O11S2TeZn3 (P1, No. 1) by G0W0 with the Bethe-Salpeter equation (from r2SCAN) → calculated G0W0+BSE optical gap 5.56 eV, lowest zero-momentum exciton energy E_X (G0W0/BSE) 5.60 eV, calculated exciton binding energy included in the optical gap 1.51 eV
TiMo3 (Cmmm) by r2SCAN → bulk modulus 225 GPa
cesium copper bromide CsCu2Br3 (Cmcm, No. 63) by HSEsol → calculated minimum direct band gap 3.07 eV, calculated density 4.83 g/cm³, energy relative to the most stable decomposition products -15 meV/atom; vs experiment: optical gap 3.89 eV (powder, photoluminescence excitation peak at room temperature)
manganese niobium bromide MnNbBr6 (P312, No. 149) by r2SCAN+U+rVV10 → maximum local magnetic moment 4.51 μB, magnetisation μ_0M 0.00 T